Computed values

With DFT-r2SCAN, we obtain for TlCrGeS4 (#6) a calculated E_g^dir of 1.17 eV.
With DFT-HSE06, we obtain for K2Ag3Au3S4 (#164) a calculated E_g^dir of 2.27 eV.
With DFT-HSE06, we obtain for Ca2RhH7 (#166) a calculated E_g^dir of 4.14 eV.
With DFT-HSE06, we obtain for CsNa2Au3P2 (#166) a calculated E_g^dir of 1.02 eV.
Calculations on PtI2 (#2) with DFT-HSE06 yield a calculated E_g^dir of 1.96 eV.
Calculations on CsCu2Cl3 (#63) with DFT-HSE06 yield a calculated E_g^dir of 3.66 eV. When CsCu2Cl3 (Cmcm) is measured, the optical gap is 4.33 eV (film, 90 K, optical absorption).
With DFT-PBE, we obtain for LiZnPS4 (#82) a calculated E_g^dir of 3.02 eV.
With DFT-HSE06, we obtain for rhombohedral perovskite CsGeI3 a calculated E_g^dir of 1.02 eV and a D_calc of 4.62 g/cc. In the lab, it shows a band gap of 1.63 eV.
With DFT-HSE06, we obtain for H2O (#36) a calculated E_g^dir of 7.59 eV. In the lab, H2O (ice, P63/mmc) shows an optical gap of 7.4 eV (ultraviolet absorption edge).
Calculations on KSnAs (#160) with HSE06+D3 yield a calculated E_g^dir of 1.45 eV, a D_calc of 4.32 g/cc and a signed distance to the hull of all other phases (positive above) of 11 meV atom⁻¹.
Calculations on RbAu (#221) with HSEsol yield a calculated E_g^dir of 1.67 eV, a calculated band gap in the presence of spin-orbit coupling of 0.14 eV, a D_calc of 7.00 g/cc and a signed distance to the hull of all other phases (positive above) of 72 meV atom⁻¹. Experiment gives RbAu (Pm-3m) a density of 6.78 g/cm³ (CsCl type).
With DFT-HSE06, we obtain for LuOCl (#129) a calculated E_g^dir of 6.15 eV, a D_calc of 6.68 g/cc and a signed distance to the hull of all other phases (positive above) of 73 meV atom⁻¹.
Calculations on Co2GeO4 (#74) with r2SCAN+U yield a calculated E_g^dir of 0.79 eV. In experiments on Co2GeO4 (Fd-3m), the optical gap is 3.16 eV (at an unstated temperature, by diffuse reflectance spectroscopy).
With DFT-r2SCAN, we obtain for 2H-AgFeO2 (#194) a calculated E_g^dir of 0.99 eV. As measured, AgFeO2 (3-layer polytype, R-3m) has an optical gap of 1.82 eV (powder, diffuse reflectance).
Calculations on Li3AgMoO5 (#9) with DFT-HSE06 yield a calculated E_g^dir of 3.16 eV.
Calculations on Cs2Rb3AgSb2 (#166) with DFT-HSE06 yield a calculated E_g^dir of 1.60 eV and a calculated band gap in the presence of spin-orbit coupling of 1.42 eV.
Calculations on Cs7LiSi8 (#205) with DFT-r2SCAN yield a calculated E_g^dir of 1.82 eV.
Calculations on CsLaSe2 (#166) with DFT-HSE06 yield a calculated E_g^dir of 3.28 eV and a D_calc of 4.90 g/cc.
With DFT-HSE06, we obtain for Hf2SnO6 (P42/mnm) a calculated E_g^dir of 4.69 eV.
With DFT-HSE06, we obtain for IrB3S3 (#148) a calculated E_g^dir of 3.46 eV.
Calculations on La2Y4O9 (#12) with DFT-HSE06 yield a calculated E_g^dir of 5.18 eV.
Calculations on PtUO4 (#71) with DFT-HSE06 yield a calculated E_g^dir of 2.05 eV.
Calculations on Rb2AsTe3 (#3) with r2SCAN+rVV10 yield a calculated E_g^dir of 1.09 eV.
Calculations on PdTeI4 (#14) with DFT-HSE06 yield a calculated E_g^dir of 1.08 eV.
With DFT-HSE06, we obtain for Tl4SnSBr4 (#6) a calculated E_g^dir of 2.09 eV.
With HSE06+D3, we obtain for TlCuI2 (#119) a calculated E_g^dir of 2.88 eV, a D_calc of 7.00 g/cc and a signed distance to the hull of all other phases (positive above) of 27 meV atom⁻¹.
Calculations on CsCo2F7 (#123) with r2SCAN+U yield a calculated E_g^dir of 2.49 eV.
Calculations on delafossite CuScO2 (R-3m) with DFT-HSE06 yield a calculated E_g^dir of 3.65 eV. Experiment gives it an optical gap of 3.88 eV (3-layer polytype, powder, UV-vis absorption spectra).
Calculations on Rb2InH2(BH4) (#11) with r2SCANh yield a calculated E_g^dir of 1.57 eV, a D_calc of 2.68 g/cc and a signed distance to the hull of all other phases (positive above) of 29 meV atom⁻¹.
Calculations on LiLuO2 (#227) with DFT-HSE06 yield a calculated E_g^dir of 5.84 eV, a D_calc of 7.45 g/cc and a signed distance to the hull of all other phases (positive above) of 107 meV atom⁻¹.
Calculations on Li2Zn3S4 (#115) with DFT-HSE06 yield a calculated E_g^dir of 3.62 eV.
With DFT-HSE06, we obtain for MgVO2(OH)2 (#9) a calculated E_g^dir of 2.71 eV.